{"compound": "Mg5Pd2", "space_group": "Ibam", "method": "r²SCAN", "4d orbital population per Pd atom (occupied states)": 9.7, "DOS-weighted average of E − E_F over occupied Pd 4d states [eV]": -3.29}
{"compound": "tetragonal Li₂BeGeS₄", "space_group": "I4̄2m, tetragonal", "method": "r²SCAN", "net magnetic moment μ [Bohr magnetons per atom]": 0.0}
{"compound": "orthorhombic SrLa₃Al₂", "space_group": "Pmc2₁, orthorhombic", "method": "r²SCAN", "R(450 nm) [%]": 58, "R(550 nm) [%]": 59, "R(633 nm) [%]": 58, "R(650 nm) [%]": 58}
{"compound": "weberite-type calcium pyroantimonate", "method": "r²SCAN", "shear elastic modulus [GPa]": 96.4, "Young's modulus E [GPa]": 240, "Poisson's ratio ν": 0.24, "D_calc [g/cm³]": 5.17, "hydrostatic bulk modulus [GPa]": 155, "universal anisotropy index A^U": 0.08, "measured": "bulk modulus = 154.6 GPa (295 K, high-pressure X-ray diffraction to 9.23 GPa)"}